First-principles data

Task: estimate the r2SCAN meta-GGA result for BaLaAg₅Al₅ (Pmmm, no. 47).
Answer: quadrupole coupling size (La) 17.8 MHz and highest NQR line (La) 3.61 MHz

Q: What does r2SCAN meta-GGA give for LaAgGaTaO₆ (P2₁, no. 4)?
A: The calculated least direct gap is 3.63 eV.

Task: estimate the r2SCAN meta-GGA result for In₆Bi (R-3, no. 148).
Answer: electrons per atom (filled shells, Bi 6p) 3.0 and band centre from the Fermi level (filled shells, Bi 6p) -2.76 eV

Task: estimate the r2SCAN meta-GGA result for Hg₆S₂SeTe₃ (P3m1, no. 156).
Answer: lowest optical phonon at the zone centre (negative if imaginary) 11.84 cm⁻¹

Task: estimate the r2SCAN meta-GGA result for MgFe₅ (F-43m, no. 216).
Answer: plasma frequency 4.86 eV, rms Fermi velocity 2.72 ×10⁵ m/s, resistivity times mean free path 9.68 ×10⁻¹⁶ Ω m² and spin polarisation of current 71 %

Task: estimate the HSE06 hybrid DFT result for Br on S's site in Sb2AsS2 (C2/m) (site 4i at 0.2 0 0.74) (remark: further charges may be stable).
Answer: transition level above valence band (+1/0) 0.64 eV and transition level below conduction band (+1/0) 0.00 eV

Task: estimate the r2SCAN meta-GGA result for Zr3AgC (Cmcm).
Answer: plasma frequency 2.81 eV, rms Fermi velocity 3.03 ×10⁵ m/s, resistivity times mean free path 20.1 ×10⁻¹⁶ Ω m², lowest plasma frequency 2.58 eV, highest plasma frequency 3.19 eV and resistivity times mean free path along best axis 16.7 ×10⁻¹⁶ Ω m²

Q: What does HSE06 with spin–orbit coupling give for the InGaAs (37.5% In)/In₀.₁₈₇₅Al₀.₈₁₂₅As₀.₈₇₅Sb₀.₁₂₅ heterojunction on In₀.₃₇₅Ga₀.₆₂₅As(001)?
A: The electron barrier from the first layer into the second is 0.765 eV, the hole barrier from the first layer into the second is 0.267 eV, the calculated first layer's gap is 0.743 eV and the calculated second layer's gap is 1.78 eV.

Task: estimate the r2SCAN meta-GGA result for FeCoSi (Pnma, no. 62).
Answer: largest atomic moment 2.41 μB, magnetisation 1.14 T, size of the spin polarisation at Fermi level 28 % and lead of parallel spins over the best other order 37 meV per magnetic atom

Task: estimate the r²SCAN+U result for Cs₂PuCl₆ (dicesium hexachloroplutonate) (Fm-3m, no. 225).
Answer: energy above hull 0.0 meV/atom and density 3.93 g/cm³

Q: What does r2SCAN meta-GGA give for LiMoN₂ (P6₃/mmc, no. 194)?
A: The density is 5.72 g/cm³, the energy above competing phases is 111 meV/atom, the cohesive energy is 4.84 eV/atom and the states at Fermi level is 0.56 per eV per atom.

Task: estimate the r²SCAN+U result for Cu₂CoGaO₄ (P-3m1, no. 164).
Answer: hole mass (in the ab plane) 2.2 m_e and hole mass (along c) 29 m_e

Q: What does r2SCAN meta-GGA give for LaNiAs (I4₁md, no. 109)?
A: The mean Bader basin volume (La) is 21.5 Å³, the mean Bader basin volume (Ni) is 16.6 Å³ and the mean Bader basin volume (As) is 23.4 Å³.

Q: What does r²SCAN+rVV10 give for CsCl-type potassium iodide?
A: The energy above hull is 41 meV/atom, the cohesive energy is 2.84 eV/atom, the density is 3.62 g/cm³ and the formation energy with spin-orbit coupling is -1.638 eV/atom.
When KI (Fm-3m) is measured, the cohesive energy is 527 kJ/mol (heats of formation) and the formation enthalpy is -327.9 kJ/mol (compiled standard enthalpy). When KI (cubic, Fm-3m) is measured, the density is 3.12 g/cm³ (298 K).

Task: estimate the the RPA on formation and cohesion (on r²SCAN's orbitals) result for Y₂PtAs₂ (Ibam, no. 72).
Answer: cohesive energy by the RPA 5.28 eV per atom

Task: estimate the r²SCAN with spin–orbit coupling result for electrons in Bi₂Te₃ (bismuth telluride) (R3m, no. 160) (remark: The undoped crystal's own electrons and holes change the coefficient by 10 μV/K or more up to 10¹⁸ per cm³ at 300 K, up to 10¹⁹ at 600 K and up to 10²⁰ at 900 K, and the second set's often at heavier doping and lower temperature too. Those values hang on the gap, and on giving electrons and holes the same relaxation time. r2SCAN usually makes a gap too narrow. HSE06 gives these bands a gap of 0.25 eV).
Answer: highest power factor over relaxation time (300 K) 5.4 ×10¹⁰ W/(m K² s) and highest power factor over relaxation time (600 K) 13 ×10¹⁰ W/(m K² s)

Q: What does HSE06 hybrid DFT give for CdHg₂MnS₄ (Cm, no. 8) (remark: not the ground state)?
A: The formation energy is -0.6 eV per atom.

Task: estimate the r2SCAN meta-GGA result for Ca₇TaSi₂N₉ (P2₁/m, no. 11).
Answer: calculated least direct gap with spin-orbit coupling 2.54 eV

Q: What does r2SCAN meta-GGA give for a CuV₂S₄(110) slab (Fd-3m, no. 227) (S termination above V)?
A: The work function is 5.6 eV.

Task: estimate the HSE06 with spin–orbit coupling result for the SiGe (75% Ge)/SiGe (87.5% Ge) heterojunction on Si₀.₂₅Ge₀.₇₅(001).
Answer: electron barrier from the first layer into the second 0.058 eV, hole barrier from the first layer into the second -0.126 eV, calculated first layer's gap 0.925 eV and calculated second layer's gap 0.856 eV

Q: What does r2SCAN meta-GGA give for Sr₂Ir₃ZnSn₄ (P-4m2, no. 115)?
A: The wavelength (dip in reflectance) is 620 nm and the reflectance (dip in reflectance) is 52 %.

Task: estimate the r²SCAN+U result for BaNd₂Mn₂O₇ (I4/mmm, no. 139).
Answer: colour CIELAB (L*) 36, colour CIELAB (a*) 12, colour CIELAB (b*) 0.00 and colour CIELAB (C*) 12

Task: estimate the r²SCAN+SOC result for the (101) surface of HfNb2N (P4/nmm) (9.3 Å film) (remark: doubtful: it includes the strain energy of another functional's geometry).
Answer: surface energy 2.4 J/m²

Q: What does r2SCAN meta-GGA give for Ba₃SrMg₂Si₄O₁₄ (Cm, no. 8)?
A: The field gradient Vzz (Sr) is 3.83 ×10²¹ V/m², the field gradient's asymmetry (Sr) is 0.72, the quadrupole coupling size (Sr) is 28.2 MHz, the highest NQR line (Sr) is 4.50 MHz, the field gradient Vzz (Mg) is 2.00 ×10²¹ V/m² and the field gradient's asymmetry (Mg) is 0.16.